Calculated properties

* rock-salt ZrC [Fm-3m], at 4 GPa: SCAN average volume per atom 12.8 A^3/atom [lab value: ZrC (Fm-3m) at ambient pressure: volume = 12.98 Å³/atom (298 K, diffraction)]
* hexagonal Tl3SbO4 [P6_3]: r²SCAN electron effective mass for density of states calculations 0.49 m₀, smallest principal value of the conduction-band effective mass tensor 0.47 m₀, maximum directional electron effective mass 0.56 m₀, energy separation to the next conduction band at the CBM 0.72 eV, DOS effective mass m_d* for holes 5.53 m₀, smallest principal effective mass of holes 2.02 m₀
* tetragonal W7In [P4/mmm], nonmagnetic calculation: r²SCAN calculated density 17.73 g cm⁻³, cohesive energy 7.00 eV/atom, Fermi-level density of states 0.577 per eV per atom
* tetragonal PrPd5Cu2 [I4/mmm]: r²SCAN r2SCAN resistivity of a square wire of width 8 nm at room temperature 19.4 micro-ohm cm
* cubic Li2AuGe [F-43m]: PET-OMAD-S (machine-learned potential) bulk elastic modulus 70 GPa
* tetragonal Ba2ZrS4 [I4/mmm]: r²SCAN, of the electrons alone, at long wavelengths refractive index (RI) 2.524, birefringence 0.134
* monoclinic Na2MgSiS4 [C2]: r²SCAN calculated bandgap 4.05 eV
* orthorhombic AgHgF7 [Imma]: PBE total magnetic moment per atom 0.00 μB per atom
* K2Fe4O7 [P-31m]: PBE calculated density 4.23 g cm⁻³, energy relative to the most stable decomposition products 32 meV per atom, cohesive energy 4.73 eV/atom
* wurtzite HgS [P63mc]: PBEsol heat of formation -0.17 eV/atom [lab value: HgS (red, P3121): formation enthalpy = -0.304 eV/atom (298 K)]
* tetragonal dichromium boride [I4/mcm]: PET-OMAD-S (machine-learned potential) average volume per atom 9.1 A^3/atom [lab value: volume = 9.67 Å³/atom (diffraction)]
* PdBrCl [Pc]: r²SCAN+rVV10 calculated density 5.24 g cm⁻³, energy relative to the most stable decomposition products 9 meV per atom, cohesive energy 2.96 eV/atom
* gallium arsenide: GFN1-xTB (tight binding) average volume per atom 24.1 A^3/atom [lab value: volume = 22.59 Å³/atom (diffraction)]
* Ba2BiBr [R-3m]: r²SCAN+rVV10 calculated density 5.53 g cm⁻³, cohesive energy 3.82 eV/atom
* tetragonal CaPd2Si2 [I4/mmm], in the CaNi2Si2 lattice: r²SCAN (ρλ)_c 10.75 10⁻¹⁶ Ω m²
* tetragonal barium ditelluride [I4/mcm]: HSE06 calculated minimum vertical gap between the valence and conduction bands 1.95 eV
* annealed Ga-doped Ge (Ga content 10^20.45 cm⁻³, growth temperature 900 °C, hydrogen pressure during growth 10^−4 bar, annealing temperature 600 °C): VASP (PBEsol with hybrid band edges) log10 of the hole concentration in cm⁻³ 20.45, acceptor level E_A 0.00817 eV
* trigonal In3PS2 [P3m1]: HSE06 calculated minimum vertical gap between the valence and conduction bands 1.14 eV
* orthorhombic Na2HgSiO4 [C222_1]: MACE-MPA-0 (machine-learned potential) heat of formation -1.94 eV/atom
* cubic Sn2ClF3 [P2_13]: HSE06 calculated minimum vertical gap between the valence and conduction bands 4.56 eV
* tetragonal LiMgSCl [P4/nmm]: r²SCAN average volume per atom 17.3 A^3/atom
* monoclinic Mo2Te3S [Cm], two-dimensional structure, 1L nanosheet: rVV10 cleavage energy E_cl 0.44 J/m2
* kyanite (Al2SiO5), neutral vacant Si site, Si-rich limit: r²SCAN defect formation energy 14.84 eV
* tetragonal NaLiMg2As2 [P4/nmm]: r²SCAN+rVV10 total magnetic moment per atom 0.00 μB per atom